Simulation summary

| Compound | Space group | System | Theory | Remark | Result | observed |
|---|---|---|---|---|---|---|
| chalcopyrite BeGeAs2 | - | free holes | HSE06 + spin-orbit coupling | - | maximum power factor divided by relaxation time at 300 K 7.2 ×10¹⁰ W/(m K² s); maximum power factor divided by relaxation time at 600 K 26 ×10¹⁰ W/(m K² s); maximum power factor divided by relaxation time at 900 K 54 ×10¹⁰ W/(m K² s) | - |
| MgIn3Ga3 | R-3 | - | r2SCAN | elastically unstable | C11 56.6 GPa; C12 44.1 GPa; C13 45.5 GPa; C33 55.3 GPa; C44 -3.5 GPa; C14 -2.8 GPa | - |
| Zr2VN2 | C2/m | - | r2SCAN | - | ⟨ε_2^inter⟩ (800–2500 nm) 34 | - |
| CsRb3K2As2 | P3m1 | at 3 GPa | PBEsol | - | cell volume per atom 34.2 Å³ per atom | - |
| VZnGa | P4/nmm | - | r2SCAN | - | density of electronic states at ε_F 0.44 per eV per atom | - |
| CaIrSn | P4/nmm | - | HSE06 | - | cell volume per atom 23.1 Å³ per atom | - |
| FGT | P63/mmc | - | LDA | - | D(E) averaged from about 0.4 eV below to about 0.4 eV above E_F 0.924 states/eV per atom; spin polarization P close to the Fermi level -25.78 %; largest local spin magnetic moment μ_spin 2.239 μB | ordered moment = 1.625 μB (for Fe, saturation moment per Fe at 0 K) |
| Ga3AlPSb3 | Cm | (010)-plane biaxial strain: -2% | PBEsol | - | cell volume per atom 25.6 Å³ per atom | - |
| K3Cd2PuO6 | C2/m | - | r2SCAN shifted to the HSE06 gap | - | refractive index at 589 nm nearly normal to the ab plane 1.89; index of refraction at 5° to the b-axis for a wavelength of 589 nm 1.97; n (λ = 589 nm, E at 8° to a) 1.98 | - |
| Sc5Pd2Au | I4/mcm | - | r2SCAN | - | unit-cell parameter a 7.258 angstrom; cell length c 12.28 angstrom | - |
| Nb6WPt | I4/mmm | - | r2SCAN | - | unscreened Drude plasma frequency ħω_p 4.95 eV; lowest principal unscreened plasma frequency 4.33 eV; lowest-energy plasmon 11.95 eV; localised surface plasmon Q factor (−ε_1/ε_2) for 633 nm light 0.36; solar absorptance α_s (opaque) 31 %; light transmittance τ_v of a 10 nm layer 16 % | - |
| monoclinic LuNbO4(010) covered by B2 VTc(111) | - | - | r2SCAN+rVV10 with HSE06 band edges | this method failed a lab check: a barrier's change between two metals on one substrate | E_c − E_F at the interface 0.74 eV; E_F − E_v at the interface 4.47 eV | - |
| Ba2PdO4 | Cmmm | - | PBEsol | - | lowest zone-center optical phonon frequency (negative if imaginary) 66.26 cm⁻¹ | - |
| C20H18I4N4O2 | P-1 | - | r2SCAN+rVV10 shifted to the HSE06 gap | - | ε_∞ 8.89; long-wavelength birefringence 2.837; birefringence Δn at 589 nm 1.904; optical absorption edge at 1 μm⁻¹ (direct transitions only) 0.83 eV; computed E_onset − E_g 0.00 eV | - |
| Au12Zn3In | P4/mmm | - | r2SCAN | - | Au 5d orbital occupancy per atom 9.8; barycentre of the filled part of the Au 5d band referenced to the Fermi energy -4.80 eV; Zn 3d orbital occupancy per atom 10; barycentre of the filled part of the Zn 3d band referenced to the Fermi energy -7.87 eV; In 5s orbital occupancy per atom 1.4; barycentre of the filled part of the In 5s band referenced to the Fermi energy -6.25 eV | - |
| Cs2TiSnO4 | Pmmn | - | r2SCAN | - | avg. Bader charge (Cs) 0.82 e; avg. Bader charge (Ti) 2.18 e; avg. Bader charge (Sn) 1.36 e; avg. Bader charge (O) -1.30 e | - |
| AlxGa1−xN (x = 0.9375)/AlxGa1−xN (x = 0.625) heterojunction, strained to AlN (0001) | - | - | HSE06 + spin-orbit coupling | this method failed a lab check: barrier for holes | valence-band offset (Al0.9375Ga0.0625N minus Al0.625Ga0.375N) -0.280 eV | - |
| ordered W0.5Mo0.5 | Cm | - | r2SCAN | - | CIE L* 80; CIELAB a* (+ red, − green) 1; colour coordinate b* 1; CIELAB chroma C* 1 | - |
| ScIrAl2(0 0 1) surface | Cmcm | 14.0 Å slab | LDA | - | work function φ 4.17 eV | - |
| Ti2ReIr2CoAl2 | P-4m2 | - | r2SCAN | - | polycrystalline shear wave velocity 3.163 km s⁻¹; θ_D^el 436.6 K | - |
| ScRh2PtB | P4/mmm | at the lattice parameters of ScRh2NiB | HSE06 | without LO-TO splitting | top zone-centre optical mode 895 cm⁻¹ | - |
| Cu2Ag2Au5 | C2/m | - | r2SCAN | - | CIE L* 85; CIELAB a* (+ red, − green) 2; colour coordinate b* 13; CIELAB chroma C* 13 | - |
| LaTlInAsSe4 | P2/m | - | TM | - | cell volume per atom 28.0 Å³ per atom | - |
| CaTiIrIn | F-43m | - | PET-OMat-S (machine-learned potential) | - | lowest zone-center optical phonon frequency (negative if imaginary) 117.7 cm⁻¹ | - |
| Ca3Ag4Si3 | Cmcm | - | r2SCAN | - | net magnetic moment μ 0.00 μB/atom | - |
| Nb5Ga13 | Cmmm | - | HSE06 + spin-orbit coupling | - | number density of carriers of each sign without doping at 300 K 3.2e+21 per cm³; number density of carriers of each sign without doping at 600 K 3.2e+21 per cm³; number density of carriers of each sign without doping at 900 K 3.3e+21 per cm³ | - |
| TiTaCuAu | P4mm | - | r2SCAN | - | Bader volume averaged over Ti sites 10.3 Å^3; Bader volume averaged over Ta sites 18.5 Å^3; Bader volume averaged over Cu sites 13.3 Å^3; Bader volume averaged over Au sites 20.9 Å^3 | - |
| tetragonal SrCu2O2(100)/tetragonal Sr3SiO5(110) interface | - | - | r2SCAN+rVV10 | - | interface separation energy 1.15 J m-2; closest atomic contact across the interface 2.32 angstrom; interface dipole potential 0.68 eV | - |
| cubic NaF(100) covered by tetragonal Ta4N5(001), fit 2 | - | - | r2SCAN+rVV10 with HSE06 band edges | this method failed a lab check: a barrier's change between two metals on one substrate | E_c − E_F at the interface 0.942 eV; E_F − E_v at the interface 7.89 eV | - |
| alpha-antimony tritelluride | - | Fe interstitial (Fe_i), under the most favorable growth conditions for the defect | r2SCAN+rVV10 with HSE06 band edges | further charges may be stable | formation energy E_f of the defect with charge +3 for a Fermi level at the top of the valence band 1.24 eV; formation energy E_f of the defect with charge +2 for a Fermi level at the top of the valence band 1.12 eV; formation energy E_f of the defect with charge +1 for a Fermi level at the top of the valence band 1.22 eV; formation energy E_f of the defect with charge 0 for a Fermi level at the top of the valence band 1.60 eV | - |
| ScAlF6 | Fm-3m | - | r2SCAN | - | Bader volume averaged over Sc sites 8.1 Å^3; Bader volume averaged over Al sites 3.0 Å^3; Bader volume averaged over F sites 15.3 Å^3 | - |
| AgBi2O3F | P21/m | - | r2SCAN+rVV10 and r2SCAN | - | electron Fröhlich coupling constant 2.79; electron-polaron binding energy E_b 115 meV; polaron mass for electrons 1.6 m0; Frohlich coupling strength for holes 3.34; E_b (hole polaron) 141 meV; effective mass of the hole polaron 2.7 m0 | - |